Calculations on Sr3Cu2Ga7 (R-3m) with r²SCAN yield a G-modulus of 39.6 GPa, a Young's modulus E of 97.2 GPa, a Poisson's ratio (μ) of 0.23, a ρ of 6.04 g/cm3, a bulk modulus of 59.6 GPa and a universal anisotropy of 0.10.
Calculations on Co2GeS4 (I-42m) with r²SCAN yield an electron effective mass m* of 1.42 m₀.
With r²SCAN, we obtain for Sc5Si3 on Si(001), with segregated Mg an interfacial energy γ of 0.80 J/m².
Calculations on Li4Ca3Si2N6 (P-1) with r²SCAN yield a ρ of 2.88 g/cm3, a decomposition energy ΔE_d (compound minus competing phases) of 13 meV atom⁻¹ and a cohesive energy of 4.52 eV/atom.
Calculations on vysotskite (palladium sulfide) with HSEsol yield a cell volume per atom of 16.7 A^3/atom. Measurements on it find a volume of 17.07 Å³/atom (diffraction).
With r2SCAN+rVV10, we obtain for the (001) surface of Ag2CrCl6 (P-1) a surface ionization potential of 6.98 eV.
Calculations on HgSnSe (P3m1) with r2SCAN+rVV10 yield a G-modulus of 11.0 GPa, a Young's modulus E of 29.0 GPa, a Poisson's ratio (μ) of 0.32, a ρ of 8.02 g/cm3, a bulk modulus of 26.0 GPa and a universal anisotropy of 3.9.
Calculations on BaSn5 (P6/mmm) with r²SCAN yield an average partial charge on barium by Bader partitioning of 1.25 e and an average partial charge on tin by Bader partitioning of -0.25 e.
Calculations on U2Ni3Al (P63/mmc) (+2.4% uniaxial strain along [11-20]) with GGA-PBEsol yield an average transverse strain of -0.728 %.
Calculations on I4/mmm Mn2Au(001) on P-4m2 CdZnTe2(100) [zincblende (110)] with r2SCAN+rVV10 (remark: this method failed a lab check: work of separation) yield a work of interfacial separation of 1.44 J/m².
With vdW-DF-cx, we obtain for a neutral vanadium-on-niobium antisite in NbV2Ga2 (P4/mbm) (30-atom cell) an electronic density of states near the Fermi level (within about 0.4 eV) of 0.635 states/eV per atom.
Calculations on BeMg4S3Te2 (R3m) with r²SCAN yield a cell volume per atom of 25.0 A^3/atom.
With r²SCAN, we obtain for La3Zn2Ga3 (Cmcm) an Im ε_inter at ħω = 3 eV of 13 and an Im ε_inter at ħω = 5 eV of 7.7.
Calculations on AlHfON glass (24 at.% Al, 18.1 at.% Hf, 28.9 at.% O and 28.9 at.% N) with r2SCAN+rVV10 (remark: a learned potential made the glass) yield a c_v (harmonic, 100 K) of 0.130 J g⁻¹ K⁻¹, a c_v (harmonic, 150 K) of 0.205 J g⁻¹ K⁻¹, a c_v (harmonic, 200 K) of 0.269 J g⁻¹ K⁻¹, a c_v (harmonic, 250 K) of 0.322 J g⁻¹ K⁻¹, a c_v (harmonic, 300 K) of 0.362 J g⁻¹ K⁻¹ and a c_v (harmonic, 400 K) of 0.417 J g⁻¹ K⁻¹.
With HSE06+SOC, we obtain for RhSeF (P3m1) an intrinsic Seebeck coefficient at 900 K of -69 uV/K.
Calculations on Mg5ZnO6 (C2/m) with r²SCAN yield a C46 of -23.8 GPa.
With r2SCAN+rVV10, we obtain for Cu3ReCl2F6 (C2/m) a Cl quadrupolar coupling constant C_Q (absolute value) of 18.6 MHz and a max. NQR freq. (Cl) of 9.68 MHz.
Calculations on iron oxychloride (FeOCl) (Pmmn) with r2SCAN, Reuss's bound, as under hydrostatic pressure yield a compression modulus of 17 GPa. In experiments on FeOCl (Pmmn), the bulk modulus is 45 GPa (FeOCl type, 6 K, XRD equation of state).
Calculations on Pd2Au8In (C2/m) with r²SCAN yield a C_abs/V of a small sphere in water (400–700 nm) of 25 μm²/μm³ and a C_abs/V of a small sphere in water (700–1350 nm) of 4.3 μm²/μm³.
Calculations on the (0001) face of CuBS2 (P63/m) with r²SCAN yield a surface energy γ of 0.14 J/m².
With r²SCAN, we obtain for V16SiC4 (C2/m) a worst-axis ρ_0λ of 25.5 ×10⁻¹⁶ Ω m².
Calculations on lead titanate (PbTiO3) (C2/m) with r2SCAN+rVV10 yield a monolayer electron affinity of 2.03 eV, a single-layer thickness (outermost atoms, center to center) of 5.24 Å, a stacking period per layer in the parent crystal of 7.08 Å and a minimum interatomic separation between neighbouring layers of 2.92 Å.
With MACE-MPA-0 (machine-learned potential), we obtain for ordered PbS0.2Se0.8 (I4/mmm) a compression modulus of 44 GPa.
With r2SCAN+U+rVV10, we obtain for RbYCo2Cl8 (C2/m) a magnetization M of 0.00 Bohr magnetons per atom.
Calculations on PtSi3As2 (P1) (at 300 K) with r²SCAN yield a cubic anharmonic force as a percentage of the harmonic force at classical thermal displacements of 14, a % of heat-carrying phonon scattering from 4ph processes of 3 and a wave-like tunneling share of κ_L in percent of 0.00.
Calculations on YSc2SnC (P4/mmm) with r²SCAN yield a G-modulus of 78.6 GPa, a Young's modulus E of 186 GPa, a Poisson's ratio (μ) of 0.19, a ρ of 5.10 g/cm3, a bulk modulus of 98.9 GPa and a universal anisotropy of 0.10.
With r2SCAN+U+rVV10, we obtain for Li2MoCl6 (R-3) a molybdenum site moment of 1.46 μB.
With r²SCAN, we obtain for GaRuO4 (P21/c) an ω_max of 780 cm^-1, a phonon band centre of 393 cm^-1, a Debye temperature from the first moment of the phonon density of states of 754 K, a largest frequency gap in the phonon band structure of 0 cm^-1, a vibrational energy at 0 K of 73.1 meV atom⁻¹ and a constant-volume specific heat (Cv, 298 K) of 0.467 J g⁻¹ K⁻¹.
With HSE, we obtain for As 3d5/2 core-level photoemission in ordered AlSb0.25As0.75 (P-43m) a VBM-referenced binding energy (BE) of 39.76 eV.
Calculations on Cu3(P2O7)2 (P-1) with r2SCAN shifted to the HSE06 gap yield a real part of the refractive index at 589 nm with the electric field 46° off the b axis of 2.04, a RI at 589 nm (42° from the c axis) of 2.87 and a refractive index at 589 nm for light polarized at 47° to a of 4.66.
Calculations on Sr3TiAl2O9 (P-3m1) with MS2 (remark: doubtful: the average over energy may be far from the value at the Fermi level itself, and can even change the other way) yield an electronic density of states near the Fermi level (within about 0.4 eV) of 0.521 states/eV per atom.
Calculations on Na3BiCl6 (C2) with r2SCAN+rVV10 yield a cell volume per atom of 26.5 A^3/atom.